DFT results

compound; space group; theory; result; measured
Y3MgSn2; Pmn21; r2SCAN meta-GGA; calculated band gap 0.0 eV; -
Ac4NiAl3O12; No. 139; r2SCAN+U; magnetic moment 0.0 μB/atom; -
MgLa2IrO6; No. 14; HISS; largest spin moment on one atom 0.627 μB; ordered moment 0.6 μB (for Ir, new refinement of earlier neutron powder data)
beta′-AgZn; No. 221; r2SCAN meta-GGA; "resistivity rise at 300 K 0.34 % per K; resistivity at 77 K 1.1 μΩ cm; resistivity of 8nm wire along best of three axes at 300 K 14 μΩ cm; current weighted mean free path at 300 K 16 nm; Drude lifetime at 300 K 9.7 fs; electronic thermal conductivity by Wiedemann Franz at 300 K 140 W/(m K)"; -
Ca4Au3Bi; No. 139; r2SCAN meta-GGA; states at Fermi level with spin-orbit coupling 0.36 per eV per atom; -
Ca3LaPt2Si2; No. 6; DFT (PBEsol); "longitudinal speed of sound in a polycrystal 3.768 km/s; transverse speed of sound in a polycrystal 1.849 km/s; elastic Debye temperature 214.3 K"; -
Ba2Cu; C2/m; r2SCAN+rVV10; "plasma frequency 2.18 eV; rms Fermi velocity 2.86 ×10⁵ m/s; lowest plasma frequency 1.77 eV; highest plasma frequency 2.67 eV"; -
Sc2O2Se; No. 164; HSE06 hybrid DFT; calculated band gap 2.1 eV; -